Simulation summary

[HSE06] Gd7O12 (R-3): calculated gap of one spin = 6.45 eV
[r2SCAN] LaCoIn5 (P4/mmm, #123): lattice constant a = 4.638 Å, lattice constant c = 7.633 Å, density = 7.807 g/cm³, mean distance to the nearest neighbour = 2.882 Å, shortest distance from Co to its first shell of neighbours = 2.723 Å, longest distance from Co to its first shell of neighbours = 2.723 Å [experimental value: a = 4.639, c = 7.615 Å]
[r²SCAN+rVV10] Ga2CrS4 (P-1, #2), at a temperature of 300 K: lattice thermal conductivity = 9.0 W/(m K), isotopically pure lattice thermal conductivity = 9.1 W/(m K), lattice thermal conductivity in 100 nm grains = 5.7 W/(m K), lattice thermal diffusivity = 4.9 mm²/s, isochoric heat capacity = 1.84 MJ/(m³ K), heat capacity weighted anharmonic linewidth percent of frequency = 1.3
[r²SCAN+U] V2OF5 (P1): bulk modulus = 29 GPa
[r²SCAN+rVV10] Sr5CaBi4 (C2/m): elastic constant (C44) = 13.6 GPa, elastic constant (C55) = 6.1 GPa, elastic constant (C66) = 19.4 GPa, elastic constant (C15) = 5.2 GPa, elastic constant (C25) = -1.6 GPa, elastic constant (C35) = 0.3 GPa
[r²SCAN+rVV10] La8IrPt3Te4 (R-3m, #166): reflectance (450 nm) = 37 %, reflectance (550 nm) = 28 %, reflectance (633 nm) = 21 %, reflectance (650 nm) = 21 %
[r2SCAN] Ba2MgAu3 (Fmmm): states at the Fermi level = 0.70 per eV per atom
[r2SCAN] TiCuAl2 (P4/mmm): reflectance (450 nm) = 58 %, reflectance (550 nm) = 55 %, reflectance (633 nm) = 55 %, reflectance (650 nm) = 55 %
[SevenNet-0 (machine-learned potential)] BaTiAs2 (P6_3/mmc, #194), biaxial ε_∥ = +1.2%, (0001) plane: volume = 26 Å³ per atom
[r2SCAN] Zr2CoPt (Pmc2_1, #26): log moment slope with log volume = 3.98, hydrostatic bulk modulus = 149 GPa
[RPA+ on r²SCAN's orbitals] In2O3, bromine diffusing interstitially, bixbyite, q = -1 (remark: In r2SCAN a form with the displaced host atom further from the guest, or the host further rearranged, lies up to 0.3 eV below the lowest compact form; this method missed its lab check): migration barrier (in all three dimensions) = 1.79 eV
[r²SCAN+rVV10] LaHP2O7·3H2O (Aea2): energy of formation = -2.0 eV per atom
[r²SCAN+rVV10] Cs3Sn2Br4Cl3 (Immm, #71): hole mass (along b) = 0.099 m_e, hole mass (along a) = 0.15 m_e
[r²SCAN+rVV10] Tl2In2SnCl6 (C2/m): energy above hull = 110 meV/atom, cohesive energy = 3.02 eV/atom, density = 4.49 g/cm³, formation energy with spin-orbit coupling = -1.039 eV/atom
[r2SCAN] Li2RaMg(PO4)2 (P-3, #147): calculated least direct gap = 6.21 eV, calculated band gap with spin-orbit coupling = 6.06 eV
[r²SCAN+rVV10] Ca2LaCu2Ge2 (R-3m): elastic constant (C11) = 102 GPa, elastic constant (C12) = 24.4 GPa, elastic constant (C13) = 22.6 GPa, elastic constant (C33) = 41.7 GPa, elastic constant (C44) = 13.7 GPa, elastic constant (C14) = 3.9 GPa
[r2SCAN] Pr2Co6Al19 (C2/m, #12): permittivity at 633 nm (ε1) = 7.4, permittivity at 633 nm (ε2) = 21
[PBEsol] PbZn3Se2Te2 (Pmm2): lowest optical phonon at the zone centre (negative if imaginary) = 10.51 cm⁻¹
[r2SCAN] Ba5LaPt4 (C2/m): elastic constant (C46) = -1.5 GPa
[r2SCAN] Zr2TiSi2(310) surface (P4/mbm, #127): surface energy = 2.1 J/m²
[r2SCAN] TiCo2Cu (P4/mmm): shear modulus = 103 GPa, Young's modulus = 261 GPa, Poisson ratio = 0.27, density = 8.17 g/cm³, hydrostatic bulk modulus = 187 GPa, universal anisotropy index = 1.0
[SevenNet-0+D3(BJ) (machine-learned potential)] CClN (I4mm), at 3 GPa: volume = 17 Å³ per atom [experimental value: CClN (Pmmn) at ambient pressure: volume 21.63 Å³/atom (diffraction)]
[r2SCAN] La3Cu2Si3 (Cmcm, #63): mean interband ε2 from 800 to 2500 nm = 26
[r²SCAN+rVV10] tetragonal Pt2Si (112) on top of B2 PrCd (100): work of separation = 3.24 J/m², shortest distance across = 2.82 Å, contact potential = 2.40 eV
[r2SCAN] Sc4WRu5 (P4/mmm, #123): states at Fermi level with spin-orbit coupling = 0.49 per eV per atom, cohesive energy with spin-orbit coupling = 5.90 eV/atom
[r2SCAN] Ti2Ge3Si (C222_1, #20), Si 2p core level, reference: silicon, in space group 227: binding energy from the Fermi level = 98.84 eV, binding energy shift = 0.05 eV, initial state part of the shift = 0.53 eV, screening part of the shift = -0.48 eV
[r2SCAN] In3Sn4 (I4/mmm): energy of formation = 0.1 eV per atom
[r²SCAN+rVV10] trigonal MgI2 (0001) on top of rhombohedral NiBr2 (0001): work of separation = 0.181 J/m², shortest distance across = 3.80 Å, interface dipole = -0.0230 eV
[r²SCAN+rVV10 and HSE06] C10H10CuN6O6 (P-1, #2): electronic permittivity = 2.69, ionic permittivity = 0.92, refractive index = 1.64, birefringence = 0.240, reflectance below the gap = 0.059, electronic polarisability = 29.8 Å³ per formula unit
[HSEsol] TaN (P-62m, #189) (remark: without LO-TO splitting): top optical phonon = 730 cm⁻¹
[r2SCAN] Ba2CuMoO6 (C2/m): log moment slope with log volume = 0.06, hydrostatic bulk modulus = 108 GPa
[r2SCAN] C12H9NOS2 (P2_1/c, #14) (remark: doubtful): mean electron mass = 4.23 electron masses